DFT results

formula, space group, system, theory, remark, result, lab value
AgYO₂, No. 12, -, r²SCAN, -, ρ 5.759 g/cm3; average nearest-neighbour interatomic distance 2.113 Å; unit cell dimension a 6.068 Å; b 3.503 Å; c-axis lattice parameter 6.528 Å; β (conventional cell) 108.1 deg, -
Zn₂MgO₃, No. 160, (101̄4) surface, r²SCAN, -, surface energy 1.5 J/m², -
Ta2NbAsB2, Amm2, -, TM, -, formation energy from the elements -0.1 eV/atom, -
LiNO₂·H₂O, No. 14, -, r²SCAN+rVV10, -, vibrational free energy F_vib at T = 50 K 153 meV/atom; vibrational free energy F_vib at T = 100 K 151 meV/atom; vibrational free energy F_vib at T = 200 K 143 meV/atom; vibrational free energy F_vib at T = 298 K 129 meV/atom; vibrational free energy F_vib at T = 600 K 60 meV/atom; vibrational free energy F_vib at T = 1000 K -76 meV/atom, -
CrVO4-type VFeO₄, -, -, r²SCAN+U, -, vibrational free energy F_vib at T = 50 K 75 meV/atom; vibrational free energy F_vib at T = 100 K 74 meV/atom; vibrational free energy F_vib at T = 200 K 66 meV/atom; vibrational free energy F_vib at T = 298 K 52 meV/atom; vibrational free energy F_vib at T = 600 K -27 meV/atom; vibrational free energy F_vib at T = 1000 K -186 meV/atom, -
TaNb3Be4B4, Pmm2, -, r²SCAN, -, shear modulus of elasticity 224 GPa; Young's modulus 513 GPa, -
C12H13N3O3, P-1, -, r²SCAN + spin-orbit coupling, -, SOC-induced valence-band spin splitting 0.00 meV; valence-band spin-splitting constant 0.00 eV Å; spin-orbit-induced spin splitting in the conduction band 0.00 meV; spin-splitting parameter α of the conduction band 0.00 eV Å, -
Y3Sc3IrTe2, P-62m, -, r²SCAN, -, local magnetic moment on Y 0.07 μB; local magnetic moment on Sc 0.11 μB; local magnetic moment on Ir 0.06 μB, -
Ga₅PAs₄, No. 44, -, PET-MAD-S 1.6 (machine-learned potential), -, bulk modulus 65 GPa, -
AlZn₆Mn, No. 123, -, r²SCAN, -, Mn 3d orbital occupancy per atom 5.8; EF-referenced center of mass of the occupied Mn 3d partial DOS -3.06 eV; Zn 3d orbital occupancy per atom 10; EF-referenced center of mass of the occupied Zn 3d partial DOS -7.87 eV; Al 3p orbital occupancy per atom 3.4; EF-referenced center of mass of the occupied Al 3p partial DOS -4.40 eV, -
Ti5TaIr2, P-4m2, -, r²SCAN, -, PDOS(EF) of titanium 3d orbitals per eV per atom of Ti 0.91; PDOS(EF) of tantalum 5d orbitals per eV per atom of Ta 0.73; PDOS(EF) of iridium 5d orbitals per eV per atom of Ir 0.31, -
P21/m TiS3(001) on P4/nmm LaCuOSe(102), -, -, r²SCAN+rVV10 with HSE06 band edges, -, valence band lineup (TiS₃ measured from LaCuOSe) -0.305 eV; conduction band lineup (TiS₃ measured from LaCuOSe) -1.84 eV, -
γ-FeSi₂, -, -, r²SCAN, -, cell volume per atom 13 Å³ per atom, FeSi2 (P4/mmm): volume 12.47 Å³/atom (diffraction)
Sc₂CF₂, No. 166, +2.25% biaxial strain in the (0001) plane, vdW-DF2, without LO-TO splitting, highest-frequency Γ mode without LO–TO splitting 605 cm⁻¹, -
Rh₆ZrU, No. 123, -, r²SCAN, -, interband part of Im ε(ω) at a photon energy of 0.5 eV 43; interband part of Im ε(ω) at a photon energy of 0.75 eV 42; interband part of Im ε(ω) at a photon energy of 1 eV 46; interband part of Im ε(ω) at a photon energy of 1.25 eV 44; interband part of Im ε(ω) at a photon energy of 1.5 eV 35; interband part of Im ε(ω) at a photon energy of 2 eV 20, -
C₉H₁₄N₃O₁₀S₃Sm, No. 2, -, r²SCAN+rVV10, -, cell volume per atom 10 Å³ per atom, -
Rb₄HCl₂F, No. 10, -, r²SCAN+rVV10, -, effective mass of electrons 1.10 mₑ, -
Y2FeAl8, P4/mmm, -, r²SCAN, -, mean-field ordering temperature 723 K; Curie–Weiss temperature -395 K; total magnon bandwidth W_mag 355 meV, -
Zr2Mn3Ge, P63/mmc, -, r²SCAN, -, shear modulus of elasticity 81 GPa; Young's modulus 189 GPa, -
Cu₅Pt₆Nb, No. 65, -, r²SCAN, -, Nb 4d orbital occupancy per atom 4.1; EF-referenced center of mass of the occupied Nb 4d partial DOS -4.00 eV; Pt 5d orbital occupancy per atom 9.0; EF-referenced center of mass of the occupied Pt 5d partial DOS -3.57 eV; Cu 3d orbital occupancy per atom 9.7; EF-referenced center of mass of the occupied Cu 3d partial DOS -2.59 eV, -
LuGe, No. 63, -, r²SCAN+SOC, -, cell volume per atom 21 Å³ per atom, -
WK₂O₂F₄, No. 12, -, r²SCAN+D3(BJ)-ATM, -, ε∞ (isotropic average) 2.537; isotropically averaged refractive index n(λ → ∞) 1.593, -
211 MAX phase AlV₂C, -, "(0001) surface, terminated by V over C", r²SCAN, -, electron work function 4.8 eV, -
Ag2B2Se3S, C2, -, r²SCAN, -, max. EO coefficient rij 2.58 pm/V; max. electro-optic FOM (n³r) 58.7 pm/V; max. EO figure of merit n³r/εr (εr parallel to the field) 5.52 pm/V, -